Computed values

1. WCoSmNaO<sub>6</sub> (P2<sub>1</sub>): r2SCAN+U shifted to the HSE06 gap (remark: 4f levels left out) direct optical absorption onset E<sub>onset</sub> at 1 μm⁻¹ 3.75 eV, calculated onset–gap separation (E<sub>onset</sub> − E<sub>gap</sub>) 0.17 eV, direct optical absorption onset E<sub>onset</sub> at 10 μm⁻¹ 4.16 eV, absorption coefficient at 589 nm from direct transitions 0.00 per μm, ideal solar conversion efficiency of a 0.5 micron thick PV cell without phonon-assisted absorption 0.6 %
2. tin arsenide (SnAs) (P6<sub>3</sub>/mmc), (10-10)-oriented surface, thickness t = 10.3 Å: PBEsol+D3(BJ) workfunction 4.72 eV
3. chromium arsenate (CrAsO<sub>4</sub>) (Pnma), T = 600 K: r2SCAN+U phonon thermal conductivity in the a direction inside one 100 nm grain 5.3 W/mK, single-grain lattice thermal conductivity κ<sub>l</sub> (b axis, 100 nm grain) 6.5 W/mK, intragrain lattice thermal conductivity along c for a grain size of 100 nm 5.5 W/mK
4. MnZn<sub>4</sub>S<sub>5</sub> (P3m1), T = 300 K: r2SCAN median MFP of heat-carrying phonons 270 nm, median group speed of heat-conducting phonon modes 2.5 km s⁻¹, median lifetime of heat-carrying phonons 96 ps
5. α-gallium oxide (R-3c), zinc on the gallium site (Zn<sub>Ga</sub>): HSE06 (+/0) donor level above the valence band 0.52 eV, (+/0) donor level below the conduction band 4.10 eV, (0/-) acceptor level above the valence band 0.78 eV, (0/-) acceptor level below the conduction band 3.84 eV; vs experimental value: Ga2O3 (β, C2/m): defect level above the valence band 0.79 eV (film, for Zn, deep acceptor, Zn on Ga site, Mg-Zn co-doped, optical absorption)
6. stannite copper zinc germanium selenide (I-42m), (110)-plane biaxial strain: +2.25%: r2SCAN strain perpendicular to the (110) plane -1.594 %
7. ordered W<sub>0.5</sub>Mo<sub>0.5</sub>S<sub>2</sub> (Amm2): r2SCAN+rVV10 E<sub>form</sub> -0.95 eV per atom
8. ordered LiCaSb<sub>0.75</sub>As<sub>0.25</sub> (P-62m): r2SCAN+rVV10 E<sub>form</sub> -1.11 eV per atom
9. MgGeAs<sub>2</sub>O<sub>8</sub> (C2/m): PBEsol frequency of the lowest Γ-point optical mode (negative values denote imaginary frequencies) 142.4 cm^-1, ⟨ε<sub>∞</sub>⟩ 3.608, directionally averaged long-wavelength refractive index 1.899
10. HgAg<sub>2</sub>GeS<sub>4</sub> (I-42m), (1 0 1)-oriented surface, top layer half a layer of Hg, then S: r2SCAN surface formation energy 0.36 J m⁻²
11. chalcopyrite BeGeAs<sub>2</sub>, antimony on the germanium site (Sb<sub>Ge</sub>): r2SCAN with HSE06 band edges number of unpaired electrons in the +1 charge state 0.00, number of unpaired electrons in the 0 charge state 1
12. RbAsF<sub>4</sub> (P2<sub>1</sub>): r2SCAN mean atoms-in-molecules (AIM) charge on Rb 0.93 e, mean atoms-in-molecules (AIM) charge on As 2.04 e, mean atoms-in-molecules (AIM) charge on F -0.74 e
13. OsFeO<sub>4</sub> (I4<sub>1</sub>md): r2SCAN+U hole effective mass in the ab plane 1.1 m0, m<sub>h</sub>* along c 1.3 m0
14. Ba6CeO8 (Fm-3m), at 300 K: r2SCAN phononic part of the thermal conductivity 1.7 W/mK, lattice thermal conductivity without isotope scattering 1.7 W/mK, lattice thermal conductivity including grain-boundary scattering (100 nm grains) 1.4 W/mK, lattice thermal diffusivity (D<sub>lat</sub>) 0.99 mm²/s, isochoric heat capacity per unit volume 1.75 MJ/(m³ K), anharmonic linewidth/frequency (heat-capacity-weighted, %) 6.8
15. distrontium iridium tetroxide (Sr<sub>2</sub>IrO<sub>4</sub>) (P4/mmm): HSE06 maximum atom-resolved spin moment 1.764 μB; vs experimental value: Sr2IrO4 (I41/acd): ordered moment 0.208 μB (for Ir, at 4 K, by neutron diffraction, on a single crystal)
16. Al<sub>2</sub>CaC<sub>2</sub> (P-3m1): HSE06+SOC intrinsic S at T = 900 K (DOS scattering model) -707 μV K⁻¹
17. Sn<sub>2</sub>Zn<sub>2</sub>Ba (P4/nmm), (1 0 0)-oriented surface, top layer Sn2Zn2Ba, then Sn2Zn2Ba: r2SCAN mean of the two principal surface stresses (tension positive) 1.0 N/m
18. TaNb<sub>2</sub>VSi<sub>4</sub> (Pmmm), at 12 gigapascals: PET-MAD-S 1.6 (machine-learned potential) volume 13.9 Å³ per atom
19. WNbTa<sub>2</sub> (P4/mmm): r2SCAN bulk modulus B 217 GPa
20. Li3V2O2(PO4)2 (P-1): r2SCAN+U J<sub>s</sub> 0.21 T
21. Sr on top of SiO<sub>2</sub>: r2SCAN with HSE06 band edges (remark: a learned potential made the glass; doubtful) p-type Schottky barrier 6.45 eV
22. TlTaS3 (Pnma): r2SCAN+SOC spin-splitting energy ΔE (VB) 0.00 meV, spin-splitting parameter α of the valence band 0.00 eV Å, SOC-induced conduction-band spin splitting 0.00 meV, conduction band spin splitting parameter α<sub>c</sub> 0.00 eV Å
23. Ta<sub>4</sub>Ag<sub>2</sub>O<sub>11</sub> (R-3c), vacant silver site (Va<sub>Ag</sub>), chemical potentials set by the host's decomposition products: r2SCAN with HSE06 band edges (remark: further charges may be stable) E<sub>f</sub>(q = -1, E<sub>F</sub> = E<sub>VBM</sub>) 2.02 eV
24. WS<sub>2</sub>(0001) [P6<sub>3</sub>/mmc]/Sr<sub>3</sub>V<sub>2</sub>O<sub>8</sub>(0001) [R-3m] junction: r2SCAN+rVV10 with HSE06 band edges valence band offset (WS<sub>2</sub> relative to Sr<sub>3</sub>V<sub>2</sub>O<sub>8</sub>) 0.371 eV, conduction band offset (WS<sub>2</sub> relative to Sr<sub>3</sub>V<sub>2</sub>O<sub>8</sub>) -3.36 eV